Compound & Space group & Case & Method & Remark & Result & experiment \\
\hline
Ba2SiP2 & #14 & valence-band holes & r²SCAN with spin–orbit coupling & The undoped crystal's own electrons and holes change the coefficient by 10 μV/K or more up to 10¹⁸ per cm³ at 600 K and up to 10¹⁹ at 900 K, and the second set's often at heavier doping and lower temperature too. Those values, of which some even have their sign reversed, hang on the gap, and on giving electrons and holes the same relaxation time. r2SCAN usually makes a gap too narrow. HSE06 gives these bands a gap of 0.80 eV & thermopower S with 1e+18 carriers/cm³ at 300 K 453 uV/K; thermopower S with 1e+19 carriers/cm³ at 300 K 261 uV/K; thermopower S with 1e+20 carriers/cm³ at 300 K 104 uV/K; thermopower S with 1e+21 carriers/cm³ at 300 K 52 uV/K & - \\
SnSe5 & #12 & - & HSE06 with spin–orbit coupling & - & σ/τ at zero doping and T = 600 K 0.0051 ×10¹⁸ per Ω m s; σ/τ at zero doping and T = 900 K 0.12 ×10¹⁸ per Ω m s & - \\
Ag3Ni2F7 & I4/mmm & - & hybrid DFT (HSE06) & - & high-frequency dielectric constant 2.79; refractive index 1.67; birefringence Δn 0.012; sub-gap reflectivity R 0.063; electronic polarizability α_e 13.9 Å³ per formula unit & - \\
scheelite ScVO4 & - & - & DFT (r2SCAN) & - & static dielectric constant κ 22 & - \\
Zr3PtGa3 & #12 & - & DFT (r2SCAN) & - & mean Bader basin volume V_Bader of Zr 15.8 Å^3; mean Bader basin volume V_Bader of Pt 23.8 Å^3; mean Bader basin volume V_Bader of Ga 19.7 Å^3 & - \\
La4As3O4 & #38 & - & DFT (r2SCAN) & - & C44 38.7 GPa; C55 24.1 GPa; C66 50.4 GPa & - \\
La5Cu2Zn5 & #12 & - & DFT (r2SCAN) & - & mean atomic volume 25 Å³ per atom & - \\
Zr3Fe3CuGe2 & #189 & - & DFT (r2SCAN) & - & reflectance dip wavelength 670 nm; dip reflectivity R_dip 48 % & - \\
Ge4C & #2 & arsenic substituting for germanium (As_{Ge}) (site 4 of 4), 1 out of 24 & DFT (r2SCAN) & - & N(E) within ~0.4 eV of E_F 0.104 states/eV per atom & - \\
Ta3NbV2C6 & P3m1 & W substituting for V (site 2 of 2), 1 in 8 & HSEsol & doubtful: the cells may differ in a second way, such as a distortion that only some of them made, so their differences needn't come from the stated change & N(E) within ~0.4 eV of E_F 0.265 states/eV per atom & - \\
GeSbS & #52 & calculated at 300 K & r²SCAN+rVV10 & - & frequency at 50% cumulative lattice thermal conductivity 23 1/cm; frequency at 90% cumulative lattice thermal conductivity 69 1/cm & - \\
Sc3Ru2Co & #65 & - & DFT (r2SCAN) & - & heat of formation -0.5 eV/atom & - \\
CoPt2S4 & #74 & neutral sulfur monovacancy (V_{S}), 8i site at (0.24, 0.25, 0.02), S-rich conditions & DFT (r2SCAN) & - & defect formation enthalpy ΔH_f 2.1 eV & - \\
Ni2NbSi & #62 & - & DFT (r2SCAN) & - & D_calc 7.79 g/cm^3; formation energy ΔE_cp relative to the most competing phases 99 meV per atom; cohesive energy (E_coh) 5.64 eV/atom; Fermi-level density of states 0.76 per eV per atom & - \\
MgHg4S4Se & #160 & - & BEEF-vdW & without LO-TO splitting & highest-frequency Γ mode without LO–TO splitting 336 1/cm & - \\
Y2Ru3Sn5 & #72 & - & DFT (r2SCAN) & - & optical reflectivity R at 450 nm 47 %; optical reflectivity R at 550 nm 46 %; optical reflectivity R at 633 nm 47 %; optical reflectivity R at 650 nm 47 % & - \\
Zr3S2Se4 & #156 & bromine substituting for selenium (Br_{Se}) (site 4 of 4), 1 out of 16 & HSE06+D3(BJ) & doubtful & net spin magnetic moment per cell 0.500 Bohr magnetons; highest spin magnetic moment among all atomic sites 0.071 Bohr magnetons & - \\
CaMg4 & #87 & - & DFT (r2SCAN) & - & free-carrier plasma frequency 5.41 eV; r.m.s. Fermi speed 8.06 ×10⁵ m/s; ρ·λ 14.3 ×10⁻¹⁶ Ω m²; ω_p,min 4.96 eV; maximum plasma frequency 5.62 eV; ρ × λ (best axis) 13.5 ×10⁻¹⁶ Ω m² & - \\
LaNbPt2Sn2 & #31 & - & DFT (r2SCAN) & - & energy offset between the first and second valence bands 0.15 eV & - \\
Ti4ZnGeC2 & #187 & - & DFT (r2SCAN) & - & spectral extent of optical hyperbolicity 0.00 eV; avg. Im ε_inter for λ from 800 to 2500 nm 38 & - \\
P42/mnm IrO2(100) on Pnma La2TiO5(001) & - & - & r²SCAN+rVV10 & this method failed a lab check: work of separation & interface separation energy 2.00 J m⁻² & - \\
LaScSb & #139 & - & r²SCAN+rVV10 & - & number of electrons in occupied 5d states per La atom 2.3; barycentre of the filled part of the La 5d band referenced to the Fermi energy -2.01 eV; number of electrons in occupied 4f states per La atom 0.1; barycentre of the filled part of the La 4f band referenced to the Fermi energy -1.68 eV; number of electrons in occupied 3d states per Sc atom 1.9; barycentre of the filled part of the Sc 3d band referenced to the Fermi energy -1.30 eV & - \\
Sr4RhTaO8 & Cmmm & Sr vacancy, site 4j at 0 0.15 0.5 & r²SCAN with HSE06 band edges & further charges may be stable & PL FWHM (300 K, electron capture, initial charge -1) 0.56 eV & - \\
TiAgAl2 & #123 & - & DFT (r2SCAN) & - & Al-site V_zz -0.11 ×10²¹ V/m²; EFG asymmetry (Al) 0.00; Al NQCC (absolute value) 0.390 MHz; position of the highest-frequency peak in the aluminum NQR spectrum 0.117 MHz & - \\
alpha-CaCr2O4 & - & - & r²SCAN+U & - & shear modulus of elasticity 70.5 GPa; modulus of elasticity 182 GPa; Poisson's coefficient ν 0.29; D_calc 4.22 g/cm^3; bulk modulus under hydrostatic loading 142 GPa; universal anisotropy 1.3 & CaCr2O4 (Pnma): bulk modulus = 183 GPa (295 K, synchrotron X-ray diffraction to 16.2 GPa); CaCr2O4 (phase not stated): density = 4.8 g/cm³ (pycnometry) \\
ZnBeTe2 & #122 & carriers: electrons & PBEsol, with HSE06's band energies & - & relative contribution of acoustic phonons to the resistivity for conduction electrons, to the nearest 5 per cent 10 %; HSE06 electron DOS effective mass 0.71 m₀ & - \\
KRu2O6 & P-31m & - & DFT (r2SCAN) & - & Ru NQCC (absolute value) 17.5 MHz; position of the highest-frequency peak in the ruthenium NQR spectrum 5.15 MHz; O-site V_zz -4.13 ×10²¹ V/m²; EFG asymmetry (O) 0.42; O NQCC (absolute value) 2.56 MHz; position of the highest-frequency peak in the oxygen NQR spectrum 0.743 MHz & - \\
Zr2Zn & #140 & - & DFT (r2SCAN) & - & electron population outside the atomic regions per formula unit 0.09 & - \\
ZnB4O7 & #63 & conduction electrons & r²SCAN with spin–orbit coupling & - & max. power factor/τ (T = 300 K) 3.5 ×10¹⁰ W/(m K² s); max. power factor/τ (T = 600 K) 9.4 ×10¹⁰ W/(m K² s); max. power factor/τ (T = 900 K) 19 ×10¹⁰ W/(m K² s) & - \\
NiCu4Au2 & I4/mmm & - & DFT (r2SCAN) & - & mean Bader basin volume V_Bader of Ni 11.2 Å^3; mean Bader basin volume V_Bader of Cu 12.1 Å^3; mean Bader basin volume V_Bader of Au 19.7 Å^3 & - \\
LaMgAg2 & #194 & - & DFT (r2SCAN) & - & energy above the ground-state hull 0.0 meV per atom; cohesive energy (E_coh) 3.12 eV/atom; D_calc 6.53 g/cm^3 & - \\
Ca2ZnBi2 & #36 & valence-band holes & HSE06 with spin–orbit coupling & - & thermopower S with 1e+18 carriers/cm³ at 300 K -18 uV/K; thermopower S with 1e+19 carriers/cm³ at 300 K -7 uV/K; thermopower S with 1e+20 carriers/cm³ at 300 K 45 uV/K & - \\